DFT results

Formula  Symmetry  Case  Functional  Remark  Result  expt.
TaRuAs  F-43m  self-trapped hole  r2SCAN meta-GGA  no self-trapped carrier was found  trapping energy 0.00 eV  -
La(CN₂)F  Cmcm  holes  r²SCAN+SOC  -  thermoelectric power at 600 K and a carrier density of 1e+18 cm⁻³ 588 uV/K; thermoelectric power at 600 K and a carrier density of 1e+19 cm⁻³ 391 uV/K; thermoelectric power at 600 K and a carrier density of 1e+20 cm⁻³ 202 uV/K; thermoelectric power at 600 K and a carrier density of 1e+21 cm⁻³ 68 uV/K  -
CdSnPAs  I2₁2₁2₁  biaxial ε_∥ = +1%, (100) plane  HISS  -  theoretical lowest direct band-gap energy E_dir 1.089 eV; strain energy 1.491 meV/atom; mean in-plane stress σ_∥ (positive = tensile) 0.891 GPa  -
Ca3Pt3Ga8  Immm  -  r2SCAN meta-GGA  -  absorption cross section per unit volume of a small sphere in water from 400 to 700 nm 15 μm²/μm³; absorption cross section per unit volume of a small sphere in water from 700 to 1350 nm 5.1 μm²/μm³  -
YMo₆Te₈  R3̄  -  r²SCAN+rVV10  -  average Bader volume of Y 17.1 Å³; average Bader volume of Mo 15.4 Å³; average Bader volume of Te 32.1 Å³  -
Cs₂Ag₂SrBr₆  C2/m  -  r²SCAN+rVV10  -  density of states effective mass for electrons 0.40 m0; effective DOS N_c (T = 300 K) 6.3e+18 cm^-3; energy offset of the second conduction band from the first 1.39 eV; m_h* 1.4 m0; valence-band density-of-states effective mass 1.7 m0; effective valence band density of states (300 K) 5.7e+19 cm^-3  -
Hf₂MnCu  P4/mmm  -  r2SCAN meta-GGA  -  density of electronic states at ε_F 0.71 per eV per atom  -
CoAlGe  Pnma  -  r2SCAN meta-GGA  -  bulk resistivity times mean free path along the axis where the product is largest 18.0 ×10⁻¹⁶ Ω m²; transport spin polarization P_t 14 %  -
CsPrMnTe3  Cmcm  (010) surface  r²SCAN+rVV10  4f levels left out  valence band maximum below the vacuum level 3.4 eV  -
α-quartz silicon dioxide  -  V_O  HSE06 hybrid DFT  -  metastable charge-state transition level (+2/+1) referenced to the VBM 3.26 eV; metastable charge-state transition level (+2/+1) under the CBM 4.52 eV; metastable charge-state transition level (+1/0) referenced to the VBM 1.64 eV; metastable donor ionization energy (+1/0) 6.14 eV  -
selenium oxydifluoride (SeOF₂)  Pca2₁  -  rVV10  -  average volume per atom 16 Å³ per atom  volume 16.44 Å³/atom (diffraction)
C₁₆H₁₂Cl₂HgN₄O₂  P1̄  -  r²SCAN+rVV10  -  G-modulus 5.3 GPa; elastic modulus (E) 14.0 GPa; Poisson's ratio ν 0.33; density 2.36 g/cm^3; bulk modulus (K) 12.2 GPa; elastic anisotropy index Aᵁ 7.1  -
KErO₂  R3̄m  electrons  r²SCAN+SOC  -  (PF/τ)_max (300 K) 11 ×10¹⁰ W/(m K² s); (PF/τ)_max (600 K) 34 ×10¹⁰ W/(m K² s); (PF/τ)_max (900 K) 65 ×10¹⁰ W/(m K² s)  -
YMgRhPd  F4̄3m  -  r2SCAN meta-GGA  -  ħω_p (intraband, unscreened) 4.60 eV; lowest plasmon frequency 12.67 eV; plasmonic FOM (−Re ε/Im ε) at 633 nm 0.75; solar energy absorption of an opaque layer 35 %; light transmittance τ_v of a 10 nm layer 38 %; average interband contribution to Im(ε) in the 800–2500 nm range 32  -
Li2Mn3O7  P-1  -  r²SCAN+U shifted to the HSE06 gap  -  static refractive index n(0) 2.26; ε_∞ 5.11; refractive index at a wavelength of 589 nm 2.36; long-wavelength birefringence 0.303; double refraction for 589 nm light 0.348; Abbe number (ν_d) 16  -
YRhZn  Cmcm  -  r2SCAN meta-GGA  -  reflectivity (450 nm) 47 %; reflectivity (550 nm) 48 %; reflectivity (633 nm) 51 %; reflectivity (650 nm) 52 %  -